Simulation summary

Lu2ScTl3 (Cmmm, orthorhombic) was studied in DFT-r2SCAN, where its density equals 11.42 g/cm³, its cohesive energy equals 3.48 eV/atom and its states at Fermi level equals 0.478 per eV per atom.
Within r²SCAN+rVV10, CoTeSeCl2 (Cm, monoclinic) is found to have a density of 4.84 g/cm³, an energy above competing phases of 120 meV/atom and a cohesive energy of 3.09 eV/atom.
SrNi2SiP3 (P4_2/mmc, tetragonal) was studied in DFT-r2SCAN, where its density equals 4.42 g/cm³, its energy above competing phases equals 118 meV/atom, its cohesive energy equals 4.32 eV/atom and its states at Fermi level equals 0.28 per eV per atom.
α-Li3N was studied in DFT-PBE, where its density equals 1.31 g/cm³, its energy above competing phases equals -331 meV/atom and its cohesive energy equals 2.90 eV/atom. Experimentally, Li3N (P6/mmm) has a density of 1.27 g/cm³.
BeHF (C2, monoclinic) was studied in r²SCAN+rVV10, where its density equals 1.76 g/cm³, its energy above competing phases equals 26 meV/atom and its cohesive energy equals 4.15 eV/atom.
KPt3In4 (P4/mmm, tetragonal) was studied in DFT-r2SCAN, where its density equals 9.80 g/cm³, its cohesive energy equals 3.94 eV/atom and its states at Fermi level equals 0.43 per eV per atom.
CaZnAl2 (Cmcm, orthorhombic) was studied in DFT-r2SCAN, where its density equals 3.36 g/cm³, its energy above competing phases equals 75 meV/atom and its states at Fermi level equals 0.34 per eV per atom.
Within r²SCAN+rVV10, Ba2As3P4Br (P21/m) is found to have a density of 4.31 g/cm³, an energy above competing phases of 20 meV/atom and a cohesive energy of 3.82 eV/atom.
Within r²SCAN+rVV10, Tl2HgSnTe4 (I-42m, tetragonal) is found to have a density of 7.90 g/cm³, an energy above competing phases of -17 meV/atom and a cohesive energy of 2.66 eV/atom.
Within r²SCAN+rVV10, Ba3GeSe (R3c) is found to have a density of 4.27 g/cm³ and a cohesive energy of 3.90 eV/atom.
Within DFT-PBE, YPdSn (P-62m, hexagonal) is found to have a density of 7.88 g/cm³, an energy above competing phases of -57 meV/atom, a cohesive energy of 4.63 eV/atom and a states at Fermi level of 0.39 per eV per atom.
Within DFT-r2SCAN, SrBePH (P3m1) is found to have a density of 3.49 g/cm³, an energy above competing phases of -80 meV/atom and a cohesive energy of 3.70 eV/atom.
Within DFT-PBEsol, Ti2InC MAX phase is found to have a density of 6.298 g/cm³, a mean distance to the nearest neighbour of 2.330 Å, a lattice constant a of 3.108 Å, a lattice constant c of 14.03 Å and a mean distance from the In site to its 12 nearest neighbours of 3.054 Å. In the lab, it shows a density of 6.2 g/cm³ (theoretical density from lattice parameters) and a = 3.134, c = 14.077 Å (polycrystal, X-ray diffraction).
Within r²SCAN+rVV10, YSnTe2Se2 (P4/nmm, tetragonal) is found to have a density of 6.26 g/cm³, an energy above competing phases of 55 meV/atom, a cohesive energy of 4.02 eV/atom and a states at Fermi level of 0.15 per eV per atom.
Ca4TiGe3N8 (P-4, tetragonal) was studied in DFT-r2SCAN, where its density equals 4.14 g/cm³, its energy above competing phases equals 36 meV/atom and its cohesive energy equals 4.91 eV/atom.
Within DFT-PBE, HfGeSe (P4/nmm, tetragonal) is found to have a density of 9.56 g/cm³, an energy above competing phases of -22 meV/atom, a cohesive energy of 5.18 eV/atom and a states at Fermi level of 0.14 per eV per atom. Experimentally, it has a density of 9.8 g/cm³ (tetragonal, X-ray density from lattice parameters).
scheelite-type KIO4 was studied in rev-vdW-DF2, where its density equals 3.71 g/cm³ and its energy above competing phases equals 104 meV/atom. When KIO4 (I41/a) is measured, the density is 3.618 g/cm³ (tetragonal, H0_4).
Bi2SiO5 (Cmc2_1, orthorhombic) was studied in DFT-r2SCAN, where its density equals 7.82 g/cm³ and its cohesive energy equals 4.91 eV/atom.
LiMn2FeO4 (I-42m, tetragonal) was studied in r²SCAN+U, where its density equals 4.04 g/cm³.
Zr4RhP (P4/mcc) was studied in DFT-r2SCAN, where its density equals 7.17 g/cm³, its energy above competing phases equals 83 meV/atom, its cohesive energy equals 6.10 eV/atom and its states at Fermi level equals 0.74 per eV per atom.
MgMnSi2O6 (C2, monoclinic) was studied in r²SCAN+U, where its density equals 3.59 g/cm³. As measured, MgMnSi2O6 (kanoite, P21/c) has a density of 3.66 g/cm³.
SrZn2Sb2 (P-3m1) was studied in DFT-PBE, where its density equals 5.50 g/cm³, its energy above competing phases equals -28 meV/atom, its cohesive energy equals 2.33 eV/atom and its states at Fermi level equals 0.05 per eV per atom.
Within rev-vdW-DF2, Lu4O4TeSe (P-3m1, trigonal) is found to have a density of 9.45 g/cm³ and an energy above competing phases of 35 meV/atom.
pyrite-type NiSe2 (Pa-3) (no spin) was studied in DFT-r2SCAN, where its density equals 6.95 g/cm³, its cohesive energy equals 3.49 eV/atom and its states at Fermi level equals 0.66 per eV per atom. Experiment gives NiSe2 (Pa-3) a density of 6.7948 g/cm³ (300 K).